Within LDA, IrCu2Al3 (space group P4/mmm) is found to have a density of states N(E) averaged over approximately EF ± 0.2 eV of 0.333 states/eV per atom. Within PBE, RuIr (space group R-3m) (in the RuNi lattice) is found to have a density of states N(E) averaged over approximately EF ± 0.2 eV of 0.780 states/eV per atom and an average band velocity magnitude at EF of 7.965 10⁵ m/s. Within PBE, Ir2GeSi2 (space group I4/mmm) is found to have a density of states N(E) averaged over approximately EF ± 0.2 eV of 0.367 states/eV per atom. L12 PdCu3 (-0.8% equibiaxial strain in (001)) was studied in optB86b-vdW, where its density of states N(E) averaged over approximately EF ± 0.2 eV equals 0.374 states/eV per atom, its elastic strain energy equals 0.919 meV per atom and its average in-plane stress (tensile positive) equals -1.354 GPa. Within PBEsol, InAl2N2As (space group I-4m2) is found to have a density of states N(E) averaged over approximately EF ± 0.2 eV of 0.176 states/eV per atom, a modulus of rigidity (Hill average) of 48.36 GPa, a modulus of elasticity (Hill average) of 128.0 GPa, an elastic stiffness coefficient c11 of 168.9 GPa, an elastic stiffness coefficient c12 of 88.45 GPa and an elastic stiffness coefficient c13 of 101.0 GPa. Within WC, a film, in (110) orientation, of elemental potassium (about 11 Å thick, with lead in place of the outermost potassium) is found to have a density of states N(E) averaged over approximately EF ± 0.2 eV of 1.372 states/eV per atom. Within PBE, Ta2RuCu (space group P4mm) is found to have a density of states N(E) averaged over approximately EF ± 0.2 eV of 0.479 states/eV per atom and an average band velocity magnitude at EF of 3.951 10⁵ m/s. Hf2CSn MAX phase was studied in r2SCAN, where its density of states N(E) averaged over approximately EF ± 0.2 eV equals 0.350 states/eV per atom. Within PBE, WMoN (space group I-4m2) is found to have a density of states N(E) averaged over approximately EF ± 0.2 eV of 0.640 states/eV per atom. rock-salt titanium(IV) carbide (+1.6% equibiaxial strain in (110)) was studied in RPBE, where its density of states N(E) averaged over approximately EF ± 0.2 eV equals 0.153 states/eV per atom, its average band velocity magnitude at EF equals 5.592 10⁵ m/s, its direction-averaged ωp equals 3.602 eV, its (ρλ)_avg over directions equals 23.32 10⁻¹⁶ Ω m², its elastic strain energy equals 8.348 meV per atom and its average in-plane stress (tensile positive) equals 7.881 GPa. Within PBEsol, diruthenium phosphide (space group Fm-3m) is found to have a density of states N(E) averaged over approximately EF ± 0.2 eV of 1.216 states/eV per atom, an average band velocity magnitude at EF of 5.035 10⁵ m/s, a modulus of rigidity (Hill average) of 56.76 GPa, a modulus of elasticity (Hill average) of 159.2 GPa, an elastic stiffness coefficient c11 of 458.4 GPa and an elastic stiffness coefficient c12 of 177.8 GPa. LiC (space group P63/mmc) was studied in PBEsol, where its density of states N(E) averaged over approximately EF ± 0.2 eV equals 0.445 states/eV per atom and its energy relative to the Immm phase equals 2073 meV per atom. Within r2SCAN, TiNbN (space group P3m1) is found to have a density of states N(E) averaged over approximately EF ± 0.2 eV of 0.266 states/eV per atom and an average band velocity magnitude at EF of 3.314 10⁵ m/s. RuCu (space group P-6m2) was studied in LDA, where its density of states N(E) averaged over approximately EF ± 0.2 eV equals 1.184 states/eV per atom and its average band velocity magnitude at EF equals 3.850 10⁵ m/s. Within PW91, L12 LuAl3 (space group Pm-3m) is found to have a density of states N(E) averaged over approximately EF ± 0.2 eV of 0.326 states/eV per atom and an average band velocity magnitude at EF of 7.423 10⁵ m/s. Within LDA, ordered Hf0.5Zr0.5N (space group P-6m2) is found to have a density of states N(E) averaged over approximately EF ± 0.2 eV of 0.253 states/eV per atom and an average band velocity magnitude at EF of 5.104 10⁵ m/s. yttrium hexaboride (space group Pm-3m) was studied in TPSS, where its density of states N(E) averaged over approximately EF ± 0.2 eV equals 0.120 states/eV per atom. γ-CuTi-type TiAg was studied in PBEsol, where its density of states N(E) averaged over approximately EF ± 0.2 eV equals 0.464 states/eV per atom, its average band velocity magnitude at EF equals 3.941 10⁵ m/s, its modulus of rigidity (Hill average) equals 44.87 GPa, its modulus of elasticity (Hill average) equals 120.0 GPa, its elastic stiffness coefficient c11 equals 192.8 GPa and its elastic stiffness coefficient c12 equals 69.95 GPa. Within PBEsol, PdAuSn2(11-20) (space group P-3m1) (8.5-Å-thick slab) is found to have a density of states N(E) averaged over approximately EF ± 0.2 eV of 0.648 states/eV per atom. In experiments on TaC (Fm-3m), the plasma energy is 7.9 eV (fit to optical phase data). Within r2SCAN, rock-salt tantalum(IV) carbide is found to have a density of states N(E) averaged over approximately EF ± 0.2 eV of 0.302 states/eV per atom, an average band velocity magnitude at EF of 10.01 10⁵ m/s, a direction-averaged ωp of 8.469 eV and a (ρλ)_avg over directions of 6.932 10⁻¹⁶ Ω m². TiNbC2 (space group I41/amd) was studied in r2SCAN, where its density of states N(E) averaged over approximately EF ± 0.2 eV equals 0.276 states/eV per atom, its modulus of rigidity (Hill average) equals 219.2 GPa, its modulus of elasticity (Hill average) equals 525.4 GPa, its elastic stiffness coefficient c11 equals 634.0 GPa, its elastic stiffness coefficient c12 equals 119.5 GPa and its elastic stiffness coefficient c13 equals 123.3 GPa. Within PBE, BaSn (space group Cmcm) is found to have a density of states N(E) averaged over approximately EF ± 0.2 eV of 0.377 states/eV per atom and an average band velocity magnitude at EF of 3.358 10⁵ m/s. TiSe (space group P-6m2) was studied in PBEsol (remark: doubtful), where its density of states N(E) averaged over approximately EF ± 0.2 eV equals 0.210 states/eV per atom. In the lab, Ti (P63/mmc) shows a plasma energy of 2.52 eV (Drude fit by eye to infrared optical constants). Ti (space group Fm-3m) was studied in r2SCAN, where its density of states N(E) averaged over approximately EF ± 0.2 eV equals 1.570 states/eV per atom, its average band velocity magnitude at EF equals 3.472 10⁵ m/s, its direction-averaged ωp equals 5.646 eV and its (ρλ)_avg over directions equals 5.935 10⁻¹⁶ Ω m². Within PBEsol, lanthanum monotelluride (space group Fm-3m) (in the InTe lattice) is found to have a density of states N(E) averaged over approximately EF ± 0.2 eV of 0.592 states/eV per atom and an average band velocity magnitude at EF of 7.355 10⁵ m/s. As measured, unstrained MgCNi3 (Pm-3m) has a plasma energy of 2.11 eV (polycrystal, 300 K, Drude-Lorentz fit to infrared conductivity). MgCNi3 (space group Pm-3m) (-3.6% biaxial strain in the (001) plane) was studied in r2SCAN+rVV10, where its density of states N(E) averaged over approximately EF ± 0.2 eV equals 0.769 states/eV per atom, its direction-averaged ωp equals 3.605 eV, its free-carrier plasma energy in the ab plane equals 3.598 eV, its Drude plasma frequency for light polarized along c equals 3.618 eV, its (ρλ)_avg over directions equals 10.62 10⁻¹⁶ Ω m² and its resistivity–mean free path product in the basal plane equals 10.78 10⁻¹⁶ Ω m². TiWCo4 (space group F-43m) was studied in PBEsol, where its density of states N(E) averaged over approximately EF ± 0.2 eV equals 1.623 states/eV per atom, its degree of spin polarisation around EF equals -12.99 % and its largest local magnetic moment (spin contribution) equals 0.351 Bohr magnetons. Within LDA, ordered Ti0.5Zr0.5Ni (space group Fm-3m) is found to have a density of states N(E) averaged over approximately EF ± 0.2 eV of 1.295 states/eV per atom and an average band velocity magnitude at EF of 3.169 10⁵ m/s. Within PBEsol, AuCuIn (space group F-43m) is found to have a density of states N(E) averaged over approximately EF ± 0.2 eV of 0.395 states/eV per atom, an average band velocity magnitude at EF of 10.96 10⁵ m/s, an elastic stiffness coefficient c11 of 95.91 GPa, an elastic stiffness coefficient c12 of 100.0 GPa and an elastic stiffness coefficient c44 of -2.68 GPa. Within PBEsol, AgCuSn (space group F-43m) (in the AgCuAl lattice) is found to have a density of states N(E) averaged over approximately EF ± 0.2 eV of 0.318 states/eV per atom, an average band velocity magnitude at EF of 12.75 10⁵ m/s, a direction-averaged ωp of 9.116 eV and a (ρλ)_avg over directions of 7.641 10⁻¹⁶ Ω m². TiNbMoAl (space group F-43m) (in the TiNbMoRu lattice) was studied in LDA (remark: doubtful), where its density of states N(E) averaged over approximately EF ± 0.2 eV equals 0.361 states/eV per atom. Within revPBE, PtRh (space group R-3m) is found to have a density of states N(E) averaged over approximately EF ± 0.2 eV of 1.838 states/eV per atom and an average band velocity magnitude at EF of 3.976 10⁵ m/s.